Computed values

Calculations on InS (indium monosulfide) [#160] with HSE06+D3 yield a net spin moment of 0.00 μB per atom.

With r2SCAN, we obtain for YbF2 [P42/mnm] a net spin moment of 0.02 μB per atom.

Calculations on La3PtCu [#12] with r2SCAN yield a net spin moment of 0.12 μB per atom.

Calculations on Sr2MnTe2F2 [P-4m2] with r2SCAN yield a net spin moment of 0.00 μB per atom.

With r2SCAN, we obtain for Ti5Sb [#65] a net spin moment of 0.00 μB per atom.

With r2SCAN, we obtain for Ga3B19N16 [#164] a net spin moment of 0.00 μB per atom.

With SOGGA, we obtain for MgMnP [#129] a net spin moment of 0.54 μB per atom.

Calculations on Ba3Y2P4 [#139] with r2SCAN yield a net spin moment of 0.00 μB per atom.

Calculations on CaTi2SnO6 [Amm2] with HSE06 yield a net spin moment of 0.00 μB per atom.

Calculations on La4RuAu3 [#123] with r2SCAN yield a net spin moment of 0.00 μB per atom.

With r2SCAN+U+rVV10, we obtain for Rb2AgCrCl6 [#225] a net spin moment of 0.00 μB per atom.

With LDA+SOC, we obtain for UPd2Al3 [#191] (remark: not the ground state) a net spin moment of 0.23 μB per atom.

With AM05, we obtain for Ba2RuInO6 [#225] (+1.5% biaxial strain in the (111) plane) (remark: not the ground state) a net spin moment of 0.30 μB per atom.

With r2SCAN+D3(BJ), we obtain for VSn2S5Se [P3m1] a net spin moment of 0.11 μB per atom.

Calculations on zincblende zinc polonide with HSE06+D3 yield a net spin moment of 0.00 μB per atom.

Calculations on CoNi2Al [#123] with HSE06 yield a net spin moment of 0.57 μB per atom.

With r2SCAN-L, we obtain for Co6PtPd [P4/mmm] (+3.6% uniaxial strain along [110]) a net spin moment of 1.42 μB per atom.

With SCAN, we obtain for VFeCoGa [F-43m] (+1.6% biaxial strain in the (001) plane, other dimensions held) (remark: doubtful) a net spin moment of 0.28 μB per atom.

With r2SCAN, we obtain for SrYPd2Bi3 [#25] a net spin moment of 0.00 μB per atom.

With r2SCAN+rVV10, we obtain for Hf8Tl3Pb3B4Bi2 [#187] a net spin moment of 0.00 μB per atom.

Calculations on Rb4CuCdSnSb [#51] with r2SCAN yield a net spin moment of 0.00 μB per atom.

Calculations on C4H4AgF4N2NbO [Cmce] with r2SCAN+rVV10 yield a net spin moment of 0.00 μB per atom.

Calculations on GdRh3B2 [#191] with r2SCAN yield a net spin moment of 1.21 μB per atom. Measurements on it find a saturation moment per atom of 1.283 μB.

Calculations on Na2TlPuBr6 [#146] with r2SCAN+U yield a net spin moment of 0.50 μB per atom.